Simulation summary

Crystal & Space group & Case & Theory & Remark & Result & experimental value \\
\hline
Ag15In4Sb & P4/mmm & - & r²SCAN & - & atomic volume 19 Å³/atom & - \\
sarcopside-type Ni3(PO4)2 & P21/c & - & r²SCAN+U and HSE06 & - & static relative permittivity 6 & static permittivity = 6.23 (polycrystal, microwave resonance near 10 GHz) \\
cobalt manganese protactinium oxide (CoMnPa$_2$O$_8$) & No. 82 & - & r²SCAN+U & - & E$_{hull}$ 113 meV per atom; crystallographic density D$_x$ 8.00 g/cm3; energy of formation including the spin-orbit interaction -2.909 eV atom⁻¹ & - \\
strontium titanium nitride (Sr$_5$Ti$_2$N$_6$) & No. 2 & - & r²SCAN & - & average Bader charge of Sr 1.43 e; average Bader charge of Ti 1.90 e; average Bader charge of N -1.83 e & - \\
Gd-Ni-In compound GdNiIn & No. 189 & - & r²SCAN & - & atomic volume 20 Å³/atom & - \\
yttrium cobalt boride (Y$_2$Co$_{14}$B) & No. 136 & - & r²SCAN & - & total magnetic moment per atom 1.3 μB per atom & saturation moment per atom = 1.08 μB (295 K) \\
Ta-Fe-Ru compound Ta$_3$FeRu$_2$ & No. 65 & - & r²SCAN & - & Ta 5d partial density of states at the Fermi level per eV per Ta atom 0.49; Fe 3d partial density of states at the Fermi level per eV per Fe atom 0.28; Ru 4d partial density of states at the Fermi level per eV per Ru atom 0.38 & - \\
Zr-Pt-In compound Zr$_2$Pt$_2$In & No. 127 & - & r²SCAN & - & ρλ along the worst axis 31.2 ×10⁻¹⁶ Ω m² & - \\
Sr-Pt-Ga compound Sr$_2$PtGa$_3$ & No. 194 & - & r²SCAN & - & wavelength of the reflectance dip 530 nm; reflectance at the dip minimum 46 % & - \\
lanthanum selenide (LaSe$_2$) & No. 14 & holes & r²SCAN with spin–orbit coupling & The undoped crystal's own electrons and holes change the coefficient by 10 μV/K or more up to 10¹⁸ per cm³ at 600 K and up to 10¹⁹ at 900 K, and the second set's often at heavier doping and lower temperature too. Those values hang on the gap, and on giving electrons and holes the same relaxation time. r2SCAN usually makes a gap too narrow. HSE06 gives these bands a gap of 0.66 eV & Seebeck coefficient (1e+18 cm⁻³ doping, 600 K) 454 μV/K; Seebeck coefficient (1e+19 cm⁻³ doping, 600 K) 423 μV/K; Seebeck coefficient (1e+20 cm⁻³ doping, 600 K) 228 μV/K; Seebeck coefficient (1e+21 cm⁻³ doping, 600 K) 48 μV/K & - \\
GaN–Al$_{0.9375}$Ga$_{0.0625}$N heterointerface grown on GaN(0001) & - & - & HSE06 with spin–orbit coupling & this method failed a lab check: barrier for holes & valence band offset E$_v$(GaN) − E$_v$(Al$_{0.9375}$Ga$_{0.0625}$N) 0.492 eV & - \\
magnesium mercury cadmium telluride (MgHg$_2$CdTe$_4$) & No. 121 & - & r²SCAN+rVV10 & - & atomic volume 34 Å³/atom & - \\
Rb$_2$CaP$_2$O$_6$ & No. 166 & calculated at 600 K & r²SCAN & - & cutoff frequency for 50% of the phonon heat transport 84 cm-1; cutoff frequency for 90% of the phonon heat transport 502 cm-1 & - \\
TaNiAl & Imma & - & HSEsol & - & atomic volume 14 Å³/atom & - \\
thallium protactinium titanium oxide (TlPaTiO$_5$) & No. 15 & - & r²SCAN with spin–orbit coupling & - & valence-band spin splitting 0.00 meV; α (VB spin splitting) 0.00 eV Å; SOC-induced conduction-band spin splitting 0.00 meV; conduction-band spin-splitting coefficient α 0.00 eV Å & - \\
C$_5$H$_6$BrNO$_4$S & No. 14 & - & HSE06 & - & computed minimum vertical gap between the valence and conduction bands 4.32 eV; computed band gap including spin-orbit coupling 4.30 eV & - \\